Calculated properties

rhombohedral Bi, under 1 GPa pressure by r²SCAN (remark: doubtful) => density of states within about 0.2 eV of the Fermi level 0.055 states/eV per atom
OsSr2NaO6 (space group P21/c, monoclinic) by HSE06 => calculated band gap 1.11 eV
B11 AgTi (space group P4/nmm, tetragonal), -1.5% equibiaxial strain in (001) by r²SCAN => density of states within about 0.2 eV of the Fermi level 0.480 states/eV per atom, Drude plasma energy (mean over directions) 4.519 eV, Drude plasma energy (in the basal plane) 4.880 eV, Drude plasma energy (along c) 3.693 eV, resistivity times mean free path, ρλ (mean over directions) 16.56 10⁻¹⁶ Ω m², resistivity times mean free path, ρλ (in the basal plane) 16.24 10⁻¹⁶ Ω m²
lonsdaleite Ge, 2H diamond input geometry by PET-OMAD-S (machine-learned potential) => elastic constant C44 37.02 GPa, Poisson's ratio (Hill average) 0.218, Vickers hardness (empirical estimate) 6.322 GPa, longitudinal speed of sound in a polycrystal 4.684 km/s, transverse speed of sound in a polycrystal 2.812 km/s, elastic Debye temperature 326.7 K [observed: Ge (Fd-3m): Poisson's ratio 0.27 (298 K), microindentation hardness 800 kgf/mm² (single crystal), longitudinal speed of sound 5400 m/s (low frequency), transverse speed of sound 3.26 km/s, Debye temperature 360 K (approximate value)]
2H-Ag (0001) surface, 4.7 Å slab by SCC-DFTB (tight binding) => surface energy 1.02 J/m² [observed: Ag (Fm-3m): mean surface energy 1.14 J/m²]
SrLaAlO4 (space group I4mm) by r2SCANh => volume 12.6 Å³ per atom
K4ZnAsP (space group R3m) by r²SCAN (remark: doubtful: it includes the strain energy of another functional's geometry) => formation energy -0.56 eV per atom
BeO (space group P42/mnm) by HSE06@PBE => calculated smallest direct gap 9.087 eV [observed: BeO (P63mc): band gap 10.6 eV]
NaF (space group I41md, tetragonal) by r2SCAN+rVV10 => formation energy -2.88 eV per atom [observed: NaF (Fm-3m): formation enthalpy -135.94 kcal/mol, or -2.9475 eV/atom (298 K)]
SnZrS4 (space group P-3m1, trigonal), gap: HSE06, wavelength: 589, thickness: 500 by r2SCAN+rVV10 with independent particles and HSE06's gap, at long wavelengths => long-wave refractive index by independent particles 2.76, long-wave birefringence by independent particles 0.264
SrFeGe2O6 (space group C2/c) by PBE+U => formation energy -2.34 eV per atom
BiKClF6 (space group Cm, monoclinic), start: HSE06 by G₀W₀@HSE06 => least direct gap by G0W0 from HSE06 6.08 eV, excess of the least direct gap over the band gap by G0W0 from HSE06 0.00 eV
Al3KP2S2 (space group P-4m2, tetragonal) by r2SCANh => volume 23.5 Å³ per atom
spinel Mn2CdO4, double counting: following, kelvin: 600 by PBEsol+DMFT at 600 K => magnetic ions' share of the states at the poorer edge of the gap by DMFT, taken as 0 if there is no gap or a wide band sets it 61 %
NbNiGa (space group Cmcm) by GGA-PBE => bulk modulus 179 GPa
antiperovskite PbCa3O by GGA-PBEsol => volume 22.2 Å³ per atom [observed: volume 22.77 Å³/atom (diffraction)]
Ga2CuAgO4 (11-20) surface (space group P-6m2, hexagonal), 4.5 Å slab by SCAN => calculated band gap 0.58 eV
rock-salt YS (space group Fm-3m) by GGA-PBEsol => elastic constant C44 25.01 GPa, Poisson's ratio (Hill average) 0.294, longitudinal speed of sound in a polycrystal 5.870 km/s, transverse speed of sound in a polycrystal 3.170 km/s, elastic Debye temperature 386.0 K [observed: C44 30 GPa, Poisson's ratio 0.284 (single crystal, isotropic average of ultrasonic single-crystal elastic constants), longitudinal speed of sound 5794 m/s (NaCl type, polycrystal), transverse speed of sound 3.18 km/s (from the elastic constants, on a single crystal), Debye temperature 387 K (NaCl structure, from elastic constants)]
MoB2 (space group P6/mmm, hexagonal), lattice fixed to that of VB2 by PET-MAD-S 1.6 (machine-learned potential) => shear modulus (Hill average) 202.5 GPa, Young's modulus (Hill average) 529.3 GPa, elastic constant C11 676.0 GPa, elastic constant C12 282.9 GPa, elastic constant C13 381.2 GPa, elastic constant C33 680.3 GPa [observed: unstrained MoB2 (phase not stated): Young's modulus 569 GPa]
cubic EuCsCl3 by r2SCAN+rVV10 => formation energy -2.62 eV per atom
ZnGePAs (space group R3m, rhombohedral), under 2 GPa pressure by PBE+D3 => density of states within about 0.2 eV of the Fermi level 0.073 states/eV per atom
Pd (space group Fm-3m), at 20 GPa by GGA-PBEsol => lattice constant a 3.774 Å, density 13.15 g/cm³, mean distance to the nearest neighbour 2.669 Å, shortest distance from Pd to its first shell of neighbours 2.669 Å, longest distance from Pd to its first shell of neighbours 2.669 Å, change in volume -7.599 % [observed: Pd (Fm-3m) at ambient pressure: a = 3.891 Å; Pd (fcc, Fm-3m) at ambient pressure: density 12.03 g/cm³ (298 K)]
AlCoRh2 (space group Fm-3m, cubic) by r²SCAN => largest atomic moment 2.20 μB, magnetisation 0.67 T, size of the spin polarisation at Fermi level 87 %, lead of parallel spins over the best other order 38 meV per magnetic atom
WMo2Te2O15 (space group P1) by HSE06 => density 5.77 g/cm³